According to hybrid DFT (HSE06), IrRu2Si3(101) surface in P4/mmm, No. 123 (d_slab = 8.4 Å) has a computed VBM–CBM gap of 0.00 eV.
At the hybrid DFT (HSE06) level, brannerite-type CuV2O6 in C2/m shows a max abs(m) in Cu atomic spheres of 0.76 Bohr magnetons. In the lab, CuV2O6 (triclinic, P-1) shows an ordered moment of 0.7 μB (for Cu, 0 K, powder neutron diffraction with NMR extrapolation).
According to r²SCAN+rVV10 shifted to the HSE06 gap, C9H20N2O4 in P21, No. 4 has a refractive index in the long-wavelength limit of 1.57, a high-frequency relative permittivity of 2.47, a n(589 nm) of 1.58, an optical birefringence (λ → ∞) of 0.043, a birefringence Δn at 589 nm of 0.045 and an Abbe number of 67.
At the DFT (r2SCAN) level, Y2Pd6Sb3 in P-62m shows a partial DOS of Y 4d states at EF per eV and Y atom of 0.61, a partial DOS of Pd 4d states at EF per eV and Pd atom of 0.25, a partial DOS of Sb 5s states at EF per eV and Sb atom of 0.029 and a partial DOS of Sb 5p states at EF per eV and Sb atom of 0.29.
At the DFT (r2SCAN) level, ThMg2Ca2Ge3O12 in I-42d, No. 122 shows an elastic shear modulus of 72 GPa and an elastic modulus of 183 GPa.
According to DFT (r2SCAN), Mn2P2S7 in C2 has a ΔE to next VB (same spin) of 0.09 eV.
According to r²SCAN shifted to the HSE06 gap, Sr2PtIrO6 in C2/m has a refractive index in the long-wavelength limit of 3.23, a high-frequency relative permittivity of 10.4, a n(589 nm) of 2.27, an optical birefringence (λ → ∞) of 0.957, a birefringence Δn at 589 nm of 0.455 and a photon energy at which the direct absorption coefficient reaches 1 μm⁻¹ of 1.22 eV.
At the DFT (r2SCAN) level, PdBaAs in P-6m2, No. 187 shows a temperature coefficient of resistivity at 300 K of 0.35 % per K, a specific electrical resistance at 77 K of 6.4 uOhm cm, a 300 K resistivity of a 8 nm line along the most conductive of the three axes of 32 uOhm cm, an electronic mean free path λ at T = 300 K weighted by contribution to the current of 5.8 nm, a Drude momentum relaxation time at 300 K of 8.4 fs and an electronic contribution to the thermal conductivity at 300 K (Wiedemann–Franz law) of 23 W/m-K.
At the r²SCAN+rVV10 level, C7H3Li2NO4 in C2/c shows an electron effective mass of 6.00 m_e.
At the DFT (r2SCAN) level, AgBi2InS5 in Cmc21 shows an elastic shear modulus of 14.6 GPa, an elastic modulus of 38.8 GPa, a Poisson ratio of 0.33, a density of 6.03 g/cm3, an incompressibility K of 37.4 GPa and an elastic anisotropy (universal index) of 0.77.
At the DFT (r2SCAN) level, MnCoSrN2 in P-1, No. 2 shows a formation enthalpy of -0.54 eV per atom.
According to DFT (r2SCAN), Mg3Sc4S8 in C2/m has a nearest-neighbour bond length d(Sc–S) of 2.57 Å and a nearest-neighbour bond length d(Mg–S) of 2.58 Å.
According to DFT (r2SCAN), AlNi3La2Ge4 in P-4m2, No. 115 has an electronic density of states at the Fermi level N(EF) of 0.42 per eV per atom.
At the r²SCAN+rVV10 level, PaNdBa2As4 in P2/m, No. 10 shows an effective mass mn* for electrons 6° away from [10−1] of 0.91 m_e and an effective mass of electrons in the plane perpendicular to that direction of 0.28 m_e.
At the DFT (r2SCAN) level, Ag2Pb3Bi7Cu3S16 in P21/m shows an energy above the convex hull of 0.0 meV/atom, a cohesion energy of 3.30 eV per atom, a density of 6.81 g/cm3 and an E_form (SOC) of -0.333 eV per atom. Measurements on it find a density of 6.899 g/cm³ (berryite, calculated from X-ray cell).
At the r²SCAN+rVV10 level, Bi2ZnBa in P4/nmm, No. 129 shows an interband ε2 at 0.5 eV of 15, an interband ε2 at 0.75 eV of 5.6, an interband ε2 at 1 eV of 2.1, an interband ε2 at 1.25 eV of 2.4, an interband ε2 at 1.5 eV of 3.4 and an interband ε2 at 2 eV of 8.6.